First-principles data

ordered PbS$_{0.2}$Se$_{0.8}$ (#12) was studied in PET-MAD-S 1.6 (machine-learned potential), where its lowest ω$_{opt}$(Γ) (< 0 if imaginary) equals 34.78 1/cm.
Within GGA-PBEsol, zirconium orthogermanate (#141) (+0.5% biaxial strain in the (001) plane) is found to have a V/N of 11.8 A^3/atom. When unstrained ZrGeO4 (I41/a) is measured, the volume is 10.41 Å³/atom (diffraction).